r²SCAN+U gives MgIn2VO6 in P1 a computed least direct gap of 1.22 eV. r²SCAN + spin-orbit coupling predicts that hole-type charge carriers in PON in Cc has a highest power factor over relaxation time (with a coefficient of at least 100 microvolt per K, 300 K) of 9.0 ×10¹⁰ W/(m K² s). r²SCAN+U shifted to the HSE06 gap predicts that LiGd2MoO6 in C2/m has a computed onset above band gap of 0.36 eV, an onset of direct absorption at 10 per μm of 3.86 eV, a direct absorption at 589 nm of 0.30 per μm and an efficiency of an ideal solar cell 0.5 μm thick by direct absorption of 7.3 %. r²SCAN+rVV10 predicts that CuAuAl2Te4 in Pmn21 has a hole mass (along a) of 0.20 m_e, a hole mass (along c) of 1.1 m_e and a hole mass (along b) of 1.8 m_e. r²SCAN+U predicts that MgMn2Fe2(PO4)4 in Pm has an energy of formation of -2.34 eV/atom. r²SCAN gives UIr2Ge2 in P4/nmm a states at the Fermi level of 0.65 per eV per atom. r²SCAN+rVV10 gives C24H22K2O12P4 in P-1 an electron density of states mass of 8.0 m_e, an effective density of conduction states at 300 K of 5.7e+20 per cm³, a distance to the next conduction band of 0.09 eV, a hole mass of 19 m_e, a hole density of states mass of 11 m_e and an effective density of valence states at 300 K of 9.8e+20 per cm³. r²SCAN predicts that NaSbSe2 in R-3m has a computed band gap of 0.93 eV. When NaSbSe2 (Fm-3m) is measured, the band gap is 1.3 eV (298 K, approximate). r²SCANh predicts that BaS2 in C2/c has a computed band gap of 2.65 eV. Experiment gives BaS2 (C2/c) a band gap of 2.72 eV (nanostructure, diffuse reflectance). r²SCAN gives BaPt2SnSb in P4/nmm a states at the Fermi level of 0.46 per eV per atom. r²SCAN+rVV10 predicts that Ba4SnI4 in C2/m has an elastic constant (C46) of -1.7 GPa. r²SCAN + spin-orbit coupling predicts that n-type conduction in CaTe2O5 in P21/c has a Seebeck coefficient at 300 K (doping 1e+18 per cm³) of -502 μV/K, a Seebeck coefficient at 300 K (doping 1e+19 per cm³) of -306 μV/K, a Seebeck coefficient at 300 K (doping 1e+20 per cm³) of -131 μV/K and a Seebeck coefficient at 300 K (doping 1e+21 per cm³) of -44 μV/K. r²SCAN gives Ta2NbAl in P4/mmm an energy of formation of -0.18 eV/atom. r²SCAN gives Tl2AlF5 in P4/mmm a net moment of 0.00 μB/atom. r²SCAN gives YTh2P3 in Immm a unscreened plasma energy of free electrons of 5.01 eV, a least unscreened plasma energy over polarisations of 4.86 eV, a lowest plasmon of 1.55 eV, a width of clear window above plasmon of 0.14 eV, a sunlight absorbed by an opaque piece of 54 % and a daylight through a 10 nm film of 62 %. PBEsol gives Y_{Pt} in Pt2Al3 in P-3m1 (1/12 substitution) a density of states within about 0.4 eV of the Fermi level of 0.221 states/eV per atom.